Calculated properties

r2SCAN+D3(BJ) predicts that VW$_3$S$_4$Te$_4$ in No. 6 has a calculated band gap E$_g$ of 0.00 eV.
DFT-r2SCAN gives YGaSi in No. 109 a L* value of 78, a color coordinate a* of 0.00, a b* of 8 and a chroma in the CIE L*a*b* colour space of 8.
DFT-PBEsol predicts that the CsCl-type ruthenium monosilicide(100) surface has a surface energy σ of 2.21 J m⁻².
r2SCAN+rVV10 gives YbGeI$_4$ in No. 12 an E above hull of 26 meV atom⁻¹, an atomisation energy per atom of 3.04 eV atom⁻¹, a ρ of 5.57 g/cm3 and a formation energy E$_f$ calculated with spin–orbit coupling (SOC) of -0.994 eV atom⁻¹.
DFT-r2SCAN predicts that Zr$_2$RuPtSb$_2$ in No. 122 has a Pugh ratio (K/G) of 2.19, a P-wave velocity V$_P$ of 5.05 km s⁻¹, a transverse sound velocity of 2.69 km s⁻¹, a mean acoustic wave velocity of 3.01 km s⁻¹, a T$_{Debye}$ of 324 K and a glass limit of κ$_{lat}$ of 0.76 W/m-K.
DFT-r2SCAN gives YScRh$_2$ in No. 225 a C11 of 188 GPa, a C12 of 103 GPa and a C44 of 41.6 GPa.
BEEF-vdW predicts that MnPtSi$_2$ in No. 4 (non-spin-polarized) (remark: doubtful: it includes the strain energy of another functional's geometry) has a total energy relative to the ferromagnetically initialized calculation of 105.9 meV per Mn atom.
DFT-r2SCAN gives Th(AsO$_4$)Cl in No. 12 a r2SCAN gap without SOC of 4.58 eV.
DFT-r2SCAN predicts that ScHfAu$_6$ in No. 12 has a ρλ along the worst axis of 19.6 ×10⁻¹⁶ Ω m².
r2SCAN + spin-orbit coupling gives p-type carriers in CaSnO$_3$ (calcium stannate) in No. 74 a Seebeck coefficient (1e+18 cm⁻³ doping, 300 K) of 640 μV K⁻¹, a Seebeck coefficient (1e+19 cm⁻³ doping, 300 K) of 442 μV K⁻¹, a Seebeck coefficient (1e+20 cm⁻³ doping, 300 K) of 254 μV K⁻¹ and a Seebeck coefficient (1e+21 cm⁻³ doping, 300 K) of 130 μV K⁻¹.
DFT-r2SCAN gives NaCdP in Pnma an E above hull of 0.0 meV atom⁻¹, an atomisation energy per atom of 2.30 eV atom⁻¹ and a ρ of 4.41 g/cm3.
DFT-HSE06 predicts that substitutional nitrogen on the oxygen site in La$_2$Zn$_2$O$_5$ in No. 62 (4c position, (x, y, z) = (0.4, 0.25, 0.88)) (remark: further charges may be stable) has a (0/1−) acceptor level above the valence band of 0.36 eV and a (0/1−) acceptor level below the conduction band of 3.04 eV.
DFT-r2SCAN gives the (001) surface of CrPd2Au6 in C2/m (6.1 Å film) (remark: not the ground state) a magnetization M of 0.45 μB/atom.
In the lab, K2O (Fm-3m) shows a volume of 22.22 Å³/atom (diffraction). BEEF-vdW gives K2O in Pnma a cell volume per atom of 22.0 Å³/atom.
r2SCAN with HSE06 band edges predicts that O vacancy in Y4Ga2O9 in P21/c (site 4e at 0.32 0.73 0.39, in the growth that favours it most) (remark: further charges may be stable) has an energy of formation for net charge +2 with the electron chemical potential at the VBM of -5.63 eV, an energy of formation for net charge +1 with the electron chemical potential at the VBM of -2.08 eV and an energy of formation for net charge 0 with the electron chemical potential at the VBM of 0.16 eV.
DFT-r2SCAN predicts that the Mössbauer signal from 193Ir nuclei in CsIrWO$_6$ in No. 74 has an Ir Mössbauer shift δ (w.r.t. Ir metal) of -0.16 mm/s.
When Ba2PrRuO6 (P21/c) is measured, the ordered moment is 2.2 μB (for Pr, give or take 0.1, at 7 K, by neutron diffraction). DFT-PBEsol gives Ba$_2$PrRuO$_6$ in No. 139 an electronic DOS in a window of about ±0.4 eV centered on the Fermi energy of 0.607 states/eV per atom, a spin polarisation near the Fermi level of 0.08 % and a maximum atom-resolved spin moment of 1.197 Bohr magnetons.
r2SCAN+D3(BJ) gives Rb$_2$HfCl$_2$I$_4$ in No. 12 a static relative permittivity of 9.9.
Experiment gives FeAs2 (marcasite, Pnnm) at ambient pressure a band gap of 0.2 eV. DFT (LDA) gives FeAs2 in Pnnm (at 4 GPa) a calculated band gap E$_g$ of 0.22 eV.
DFT-r2SCAN predicts that Ba$_3$Au$_4$Sn$_2$ in No. 12 has a cell volume per atom of 30.9 Å³/atom.
PBE0 gives the lanthanum-strontium pair (La$_\text{Zr}$–Sr$_\text{Hf}$) in HfZrO$_4$ (HZO) in No. 7 (compositionally ordered alloy) (remark: the host may rearrange around La_Zr–Sr_Hf(+2); the host may rearrange around La_Zr–Sr_Hf(+1)) a (2+/1+) double donor level above the valence band of 0.84 eV.
DFT-r2SCAN gives the Sn$_2$As$_3$P(010) surface in No. 55 a surface ionisation energy of 5.26 eV.
DFT-r2SCAN predicts that PrRhSn in No. 189 has a ρλ along the worst axis of 24.4 ×10⁻¹⁶ Ω m².
DFT-PBEsol predicts that Rb$_2$CaCl$_2$I$_2$ in No. 139 (at 4.5 GPa) (remark: without LO-TO splitting) has a top zone-centre optical mode of 383 cm-1.